Calculated properties

Q: What does an estimate of Ce³⁺'s light (PBEsol ΔSCF and a learned potential's force constants) give for Ba5Si8O21 (C2/c)?
A: The Ce(III) luminescence Stokes shift (est.) is 0.17 eV and the estimated FWHM of each of the two Ce³⁺ emission bands at 300 K is 166 meV.

Q: What does an estimate of Ce³⁺'s light (r2SCAN+U ΔSCF and a learned potential's force constants) give for Na3YI2Br4 (P21/c, no. 14)?
A: The Ce(III) luminescence Stokes shift (est.) is 0.08 eV and the estimated FWHM of each of the two Ce³⁺ emission bands at 300 K is 110 meV.